1. orthorhombic LaRuBeZn [Pmma, no. 51]: r2SCAN+rVV10 net spin moment 0.00 μB/atom
2. orthorhombic SrY₂Se₄ [Cmcm, no. 63], temperature: 300 K: r2SCAN+rVV10 κ_ph ∥ a 2.5 W/mK, b-axis lattice thermal conductivity 1.9 W/mK, κ_L,c 1.6 W/mK
3. orthorhombic UNb₃O₁₀ [Fddd, no. 70]: r2SCAN+U B/G 1.99, longitudinal elastic wave velocity (v_l) 6.63 km/s, shear wave velocity 3.64 km/s, average sound velocity 4.06 km/s, Debye temp. 506 K, lower limit of lattice thermal conductivity 1.4 W/mK
4. MoTe2 [P-6m2], (0001) surface, ending in Te over Mo, Te, Te, Mo, Te and Te: r2SCAN+rVV10 energy per unit area to cleave the crystal 15.1 meV/Å^2, directionally averaged tensile surface stress 0.0 N/m
5. Sc4CoAu3 [P4/mmm]: r2SCAN + SOC μ_orb of Co (spins ∥ c) 0.048 μ_B, m_orb(Co) for M ∥ a 0.054 μ_B
6. AgCuPdSn [Pmmm]: SG4 (remark: without LO-TO splitting) top zone-centre optical mode 189 1/cm
7. P [C2/m]: r2SCAN+rVV10 ΔE_hull 171 meV/atom, cohesion energy 3.38 eV atom⁻¹, density ρ 1.99 g/cm^3 [observed: P (cubic P4, I-43m): density 1820 kg/m³, or 1.82 g/cm³ (298 K); P (white, I-43m): cohesive energy 314.64 kJ/mol (298 K)]
8. trigonal Co₂Se₃ [P3̄1c, no. 163]: r2SCAN formation energy from the elements -0.32 eV atom⁻¹
9. rhombohedral Mn₃Cr(PO₄)₆ [R3, no. 146]: HSE06 maximum magnitude of the atomic-sphere moment μ(Mn) 2.62 μ_B, maximum magnitude of the atomic-sphere moment μ(Cr) 0.62 μ_B
10. tetragonal AgAlTe₂ [I4̄2d, no. 122], geometry from r2SCAN plus rVV10 nonlocal correlation: G0W0 from r2SCAN calculated smallest direct gap 2.34 eV [observed: band gap 2.3 eV]
11. orthorhombic RuPtGaAl [Pmmm, no. 47]: r2SCAN resistivity × MFP, worst axis 21.4 ×10⁻¹⁶ Ω m²
12. CaLaIrCu [Amm2]: r2SCAN resistivity × MFP, worst axis 33.0 ×10⁻¹⁶ Ω m²
13. rhombohedral Li₈As₂Se [R3̄m, no. 166]: r2SCAN+rVV10 B_0 37 GPa
14. tetragonal KNaPrTaO₅ [P4/nmm, no. 129]: r2SCAN F_vib including zero-point energy at 50 K 56 meV/atom, F_vib including zero-point energy at 100 K 54 meV/atom, F_vib including zero-point energy at 200 K 41 meV/atom, F_vib including zero-point energy at 298 K 20 meV/atom, F_vib including zero-point energy at 600 K -82 meV/atom, F_vib including zero-point energy at 1000 K -274 meV/atom
15. antifluorite Rb₂O: r2SCAN+rVV10 one-dimensional r.m.s. amplitude of vibration of rubidium atoms at 298 K 0.145 angstrom, one-dimensional r.m.s. amplitude of vibration of oxygen atoms at 298 K 0.142 angstrom
16. tetragonal AgZn₂AlTe₄ [I4̄, no. 82]: r2SCAN volume 29.6 Å3/atom